| formula | symmetry | method | result | lab value |
|---|---|---|---|---|
| Rb$_2$SnBr$_6$ | I4/m | r2SCAN+rVV10 | field gradient Vzz (Rb) -0.23 ×10²¹ V/m²; field gradient's asymmetry (Rb) 0.00; quadrupole coupling size (Rb) 0.754 MHz; highest NQR line (Rb) 0.377 MHz; field gradient Vzz (Sn) 0.34 ×10²¹ V/m²; field gradient's asymmetry (Sn) 0.00 | - |
| Au$_4$SnSb | F$\bar{4}$3m | r2SCAN meta-GGA | field gradient Vzz (Sn) 0.00 ×10²¹ V/m²; field gradient Vzz (Sb) 0.00 ×10²¹ V/m² | - |
| CaMg$_4$Pd | Pmma | r2SCAN meta-GGA | field gradient Vzz (Ca) 1.59 ×10²¹ V/m²; field gradient's asymmetry (Ca) 0.61; quadrupole coupling size (Ca) 1.57 MHz; highest NQR line (Ca) 0.322 MHz; field gradient Vzz (Pd) -2.72 ×10²¹ V/m²; field gradient's asymmetry (Pd) 0.33 | - |
| Tl$_2$Cr$_2$GeS$_6$ | C2/m | r2SCAN meta-GGA | field gradient Vzz (Tl) -11.7 ×10²¹ V/m²; field gradient's asymmetry (Tl) 0.05; field gradient Vzz (Cr) 0.52 ×10²¹ V/m²; field gradient's asymmetry (Cr) 0.85; quadrupole coupling size (Cr) 1.90 MHz; highest NQR line (Cr) 1.06 MHz | - |
| MoMnGa | I4mm | r2SCAN meta-GGA | field gradient Vzz (Mo) -2.91 ×10²¹ V/m²; field gradient's asymmetry (Mo) 0.00; quadrupole coupling size (Mo) 1.55 MHz; highest NQR line (Mo) 0.465 MHz; field gradient Vzz (Mn) -0.84 ×10²¹ V/m²; field gradient's asymmetry (Mn) 0.00 | - |
| Na$_2$AgSrBr$_5$ | Cmc2$_1$ | r2SCAN+rVV10 | field gradient Vzz (Ag) -5.27 ×10²¹ V/m²; field gradient's asymmetry (Ag) 0.00; field gradient Vzz (Sr) 1.97 ×10²¹ V/m²; field gradient's asymmetry (Sr) 0.83; quadrupole coupling size (Sr) 14.5 MHz; highest NQR line (Sr) 2.28 MHz | - |
| MoS$_2$ | P$\bar{6}$m2 | r2SCAN+rVV10 | field gradient Vzz (Mo) -7.66 ×10²¹ V/m²; field gradient's asymmetry (Mo) 0.00; quadrupole coupling size (Mo) 4.08 MHz; highest NQR line (Mo) 1.22 MHz; field gradient Vzz (S) -5.67 ×10²¹ V/m²; field gradient's asymmetry (S) 0.00 | MoS2 (P63/mmc): field gradient asymmetry 0.01 (for Mo, by magic-angle-spinning NMR, on a powder), quadrupole coupling 3.61 MHz (for Mo, for ⁹⁵Mo, by magic-angle-spinning NMR, on a powder) |
| Zr$_6$ZnC$_4$ | Cmcm | r2SCAN meta-GGA | field gradient Vzz (Zn) -1.86 ×10²¹ V/m²; field gradient's asymmetry (Zn) 0.88; quadrupole coupling size (Zn) 5.49 MHz; highest NQR line (Zn) 1.48 MHz | - |
| CaHfZnSb$_3$ | P2$_1$/m | r2SCAN+rVV10 | field gradient Vzz (Ca) 0.70 ×10²¹ V/m²; field gradient's asymmetry (Ca) 0.81; quadrupole coupling size (Ca) 0.688 MHz; highest NQR line (Ca) 0.137 MHz; field gradient Vzz (Hf) 7.46 ×10²¹ V/m²; field gradient's asymmetry (Hf) 0.62 | - |
| Mg$_3$Ir$_2$PtIn$_3$ | P$\bar{6}$2m | r2SCAN meta-GGA | field gradient Vzz (Mg) -1.31 ×10²¹ V/m²; field gradient's asymmetry (Mg) 0.70; quadrupole coupling size (Mg) 6.31 MHz; highest NQR line (Mg) 1.76 MHz; field gradient Vzz (In) -7.40 ×10²¹ V/m²; field gradient's asymmetry (In) 0.47 | - |
| LaPt$_2$Au$_3$ | P6/mmm | r2SCAN meta-GGA | field gradient Vzz (La) 16.5 ×10²¹ V/m²; field gradient's asymmetry (La) 0.00; quadrupole coupling size (La) 82.3 MHz; highest NQR line (La) 17.6 MHz | - |
| Ca$_3$Cr$_2$O$_8$ | C2 | r2SCAN+U | field gradient Vzz (Cr) -7.44 ×10²¹ V/m²; field gradient's asymmetry (Cr) 0.42; quadrupole coupling size (Cr) 27.0 MHz; highest NQR line (Cr) 13.9 MHz | - |
| Rb$_2$PdRh$_2$S$_4$ | Fmmm | r2SCAN meta-GGA | field gradient Vzz (S) 5.44 ×10²¹ V/m²; field gradient's asymmetry (S) 0.56; quadrupole coupling size (S) 9.13 MHz; highest NQR line (S) 4.80 MHz | - |
| CsKPaCl6 | P-31c | r2SCAN+rVV10 | field gradient Vzz (Cs) 3.60 ×10²¹ V/m²; field gradient's asymmetry (Cs) 0.00; quadrupole coupling size (Cs) 0.299 MHz; highest NQR line (Cs) 0.064 MHz; field gradient Vzz (K) 1.85 ×10²¹ V/m²; field gradient's asymmetry (K) 0.00 | - |
| La$_6$Co$_2$In | C2/m | r2SCAN meta-GGA | field gradient Vzz (Co) 10.2 ×10²¹ V/m²; field gradient's asymmetry (Co) 0.16; quadrupole coupling size (Co) 103 MHz; highest NQR line (Co) 22.1 MHz; field gradient Vzz (In) 2.64 ×10²¹ V/m²; field gradient's asymmetry (In) 0.51 | - |
| AgZnInF$_6$ | P$\bar{3}$1c | r2SCAN meta-GGA | field gradient Vzz (In) 5.34 ×10²¹ V/m²; field gradient's asymmetry (In) 0.00; quadrupole coupling size (In) 99.7 MHz; highest NQR line (In) 16.6 MHz; field gradient Vzz (F) -7.40 ×10²¹ V/m²; field gradient's asymmetry (F) 0.55 | - |
| Cr$_5$Te$_2$Se$_6$ | C2/m | r2SCAN meta-GGA | field gradient Vzz (Te) 11.5 ×10²¹ V/m²; field gradient's asymmetry (Te) 0.72 | - |
| AcPd$_4$H$_6$ | P1 | r2SCAN meta-GGA | field gradient Vzz (Ac) 27.6 ×10²¹ V/m²; field gradient's asymmetry (Ac) 0.39 | - |
| C$_{14}$H$_{32}$N$_2$O$_8$P$_2$ | P$\bar{1}$ | r2SCAN+rVV10 | field gradient Vzz (P) -10.8 ×10²¹ V/m²; field gradient's asymmetry (P) 0.30; field gradient Vzz (N) -6.23 ×10²¹ V/m²; field gradient's asymmetry (N) 0.29; quadrupole coupling size (N) 3.08 MHz; highest NQR line (N) 2.53 MHz | - |
| La$_2$PdAu | Pmc2$_1$ | r2SCAN meta-GGA | field gradient Vzz (Pd) -6.94 ×10²¹ V/m²; field gradient's asymmetry (Pd) 0.38; quadrupole coupling size (Pd) 111 MHz; highest NQR line (Pd) 32.3 MHz | - |
| Sc4In3Sn | Pmma | r2SCAN meta-GGA | field gradient Vzz (Sn) -17.3 ×10²¹ V/m²; field gradient's asymmetry (Sn) 0.50 | - |
| NpOs$_2$Si$_2$ | I4/mmm | r2SCAN meta-GGA | field gradient Vzz (Si) 1.76 ×10²¹ V/m²; field gradient's asymmetry (Si) 0.02 | - |
| YMg$_2$Rh | Cmcm | r2SCAN meta-GGA | field gradient Vzz (Rh) -6.11 ×10²¹ V/m²; field gradient's asymmetry (Rh) 0.98 | - |
| CaLaPdGa | Amm2 | r2SCAN meta-GGA | field gradient Vzz (Ga) 5.75 ×10²¹ V/m²; field gradient's asymmetry (Ga) 0.79; quadrupole coupling size (Ga) 23.8 MHz; highest NQR line (Ga) 13.1 MHz | - |